Computed values

Formula & Space group & Method & Heat of formation [eV per atom] & lab value \\
\hline
ScVGeH & No. 139 & DFT (r2SCAN) & -0.64 & - \\
orthorhombic KH2AsO4 & - & DFT (r2SCAN) & -1.47 & KH2AsO4 (I-42d): formation enthalpy -1180.7 kJ/mol, or -1.5296 eV/atom (298 K) \\
Na9Li16Lu6Ir5 & No. 25 & DFT (r2SCAN) & -0.28 & - \\
BaMg2SbAs & C2/m & DFT (LDA) & -0.89 & - \\
Mg5Zn3Ta4O18 & P3 & r²SCAN+rVV10 & -2.85 & - \\
MnVN2 & No. 123 & DFT (r2SCAN) & -0.90 & - \\
ThIrBeSi2 & I4mm & rev-vdW-DF2 & -0.72 & - \\
Cs2Mn2O3N & No. 146 & r²SCAN+rVV10 & -1.55 & - \\
LaTeBr & P4/nmm & r²SCAN+D4 & -2.05 & - \\
B2 PdIn & - & DFT (r2SCAN) & -0.57 & formation enthalpy -122.8 kJ/mol, or -0.6364 eV/atom (powder, 320 K, liquid-tin solution calorimetry) \\
Sr2GeP4 & No. 43 & DFT (r2SCAN) & -0.55 & - \\
TiSnO4 & Pnc2 & DFT (r2SCAN) & -2.57 & - \\
BaSeO3 & No. 11 & HSE06+D3 & -2.04 & formation enthalpy -1041 kJ/mol \\
UOS & No. 129 & DFT-PBE & -2.37 & - \\
InAsF6 & R-3 & DFT (r2SCAN) & -2.26 & - \\
antifluorite K2O & - & DFT (r2SCAN) & -1.17 & formation enthalpy -363 kJ/mol, or -1.25 eV/atom (cubic) \\